Calculated properties

crystal; symmetry; case; theory; volume per atom [Å³ per atom]; experimental value
Pt5SiSb; P4/mmm; -; r2SCAN meta-GGA; 16.1; -
monoclinic Ti8VSi2; C2/m, monoclinic; -; r2SCAN meta-GGA; 16.2; -
hexagonal Cu3Sn; P63/mmc, hexagonal; -1% biaxial strain in the (0001) plane; DFT (PBEsol); 13.7; unstrained Cu3Sn (Cmcm): volume = 14.29 Å³/atom (293 K, diffraction)
Ba2GeSi3O10; P21; -; r2SCAN+rVV10; 15.2; -
TiSeS; F-43m; -; r2SCAN+rVV10; 20.8; -
tetragonal Zr4Nb4Si8Sb4Se3S; P4mm, tetragonal; -; r2SCAN meta-GGA; 18.7; -
monoclinic Ba3La4Te8; C2/m, monoclinic; -; r2SCAN+rVV10; 39.8; -
hexagonal Nb4Fe3; P6/mmm, hexagonal; -; r2SCAN meta-GGA; 15.2; -
tetragonal Ba4MnFeWSbO12; P42mc, tetragonal; -; r2SCAN meta-GGA; 13.8; -
orthorhombic TiV2Ga3; Cmmm, orthorhombic; +1.2% uniaxial strain along [010]; DFT (PBEsol); 14.0; -
Mo3Cu; P2/m; -; DFT (PBEsol); 14.5; -
Mn5Al3; I4/mcm; -; r2SCAN meta-GGA; 14.8; -